DFT results

[r²SCAN+U] Mg2MnSbO6 in P21/m: hull distance = 84 meV/atom, density = 5.13 g/cc, SOC-corrected formation energy = -2.268 eV atom⁻¹
[PBE0] scheelite-type PWO: calculated Eg (direct) = 5.42 eV [measured: optical gap 4.3 eV (exciton peak from polarized reflectivity)]
[DFT-r2SCAN] CdAsP in No. 24: band gap pressure coefficient = 20.4 meV/GPa, calculated band gap volume deformation potential = -0.94 eV, calculated slope of the minimum direct gap vs. ln(V/V0) = -1.36 eV, hydrostatic bulk modulus = 45.9 GPa
[DFT-r2SCAN] SnHf₄AsN₂ in No. 187: nitrogen electric field gradient (Vzz) = -0.40 ×10²¹ V/m², ηQ(N) = 0.00, magnitude of CQ(N) = 0.198 MHz, highest nuclear quadrupole resonance frequency of nitrogen = 0.149 MHz